DFT results

According to HSE06@PBE, tetragonal rutile tin(IV) oxide has a calculated bandgap of 2.8 eV. When it is measured, the band gap is 3.8 eV (rutile, powder, UV-vis-NIR diffuse reflectance).